Computed values

| crystal | method | remark | basal-plane linear expansion coefficient α⊥ at room temperature [ppm/K] | experimental value |
|---|---|---|---|---|
| chromatite (CaCrO4) | DFT-PBEsol | doubtful | 5.038 | linear thermal expansion coefficient = 20.6 10⁻⁶/K (powder, along c, 298 to 848 K, variable-temperature X-ray diffraction) |